Na4FeO3 (Cc)
functional: r²SCAN+U and HSE06
static dielectric constant: 8

CrPSe3S (C2/m)
functional: r²SCAN+rVV10 and HSE06
static dielectric constant: 9

BaO3 (Aea2)
functional: r²SCAN
static dielectric constant: 10

lithium gallium oxide (LiGaO2) (I-42d)
functional: PBEsol
static dielectric constant: 7
measured: LiGaO2 (Pna21): static permittivity = 8.5 (for longitudinal-wave transducer element)

C4H7CuNO5 (P21/c)
functional: r²SCAN+rVV10 and HSE06
static dielectric constant: 4

ordered AgGa0.5Al0.5Se2 (I-4)
functional: r²SCAN and r²SCAN+rVV10
static dielectric constant: 9

NaLuO2 (R-3m)
functional: HSE06
static dielectric constant: 13

SrTi2O5 (C2)
functional: r²SCAN
static dielectric constant: 40

WSi2O6 (C2/c)
functional: r²SCAN+U and HSE06
static dielectric constant: 8

ScBiO3 (Cc)
functional: r²SCAN
static dielectric constant: 36

calcium acetylide (CaC2) (I4/mmm)
functional: r²SCAN
static dielectric constant: 9

ordered RbMg0.5Cd0.5F3 (Fm-3m), +2.25% biaxial strain in (001), no Poisson relaxation
functional: PBEsol
static dielectric constant: 10

titanite-type CaSi2O5 (C2/c)
functional: PBEsol
static dielectric constant: 10

thortveitite (scandium disilicate) (C2/m), (100)-plane biaxial strain: -3%
functional: r²SCAN
static dielectric constant: 10

lithium indium telluride (LiInTe2) (P-4m2)
functional: r²SCAN+rVV10
static dielectric constant: 9
measured: LiInTe2 (tetragonal, I-42d): static permittivity = 7.9

Mg3Zn4O7 (R3m), +3% biaxial strain in (0001), no Poisson relaxation
functional: PBEsol
remark: doubtful
static dielectric constant: 9

Mg4TaNbN6 (Cm), +0.8% biaxial strain in the (100) plane
functional: PBEsol
static dielectric constant: 11

Ba2Ca2BiSbS (I4mm)
functional: r²SCAN and r²SCAN+rVV10
static dielectric constant: 24

samarium chromate(V) (SmCrO4) (I4122)
functional: r²SCAN+U and HSE06
static dielectric constant: 12

Zn3HgS3Se (Amm2)
functional: PBEsol
remark: doubtful
static dielectric constant: 12

lithium orthotantalate (Li3TaO4) (P2/c)
functional: r²SCAN
static dielectric constant: 17

Li2HgSiSe4 (I-42m)
functional: PBEsol
static dielectric constant: 12

strontium indate (SrIn2O4) (Pnma)
functional: PBEsol
static dielectric constant: 15
measured: static permittivity = 11.2 (polycrystal, infrared reflectivity)

AgCuCdSiTe4 (I-4)
functional: r²SCAN and r²SCAN+rVV10
static dielectric constant: 12

GaMoO4 (I41md)
functional: r²SCAN+U and HSE06
static dielectric constant: 27

post-titanite CaGe2O5
functional: r²SCAN
static dielectric constant: 10
measured: CaGe2O5 (phase not stated): static permittivity = 10.9 (ceramic, at 10 GHz)

ordered Rb0.5Li0.5Br (Immm), P = 1.5 GPa
functional: PBEsol
static dielectric constant: 7

CsCuTe (P63/mmc)
functional: PBEsol
remark: doubtful
static dielectric constant: 12

Mg2Hf3GeO10 (Cm)
functional: r²SCAN
static dielectric constant: 14

Ba2Mg2Sb3 (C2/m)
functional: r²SCAN and r²SCAN+rVV10
static dielectric constant: 16

RbCdInI4Br2 (C2)
functional: PBEsol
static dielectric constant: 8

BiScTe3 (R3m)
functional: r²SCAN and r²SCAN+rVV10
static dielectric constant: 34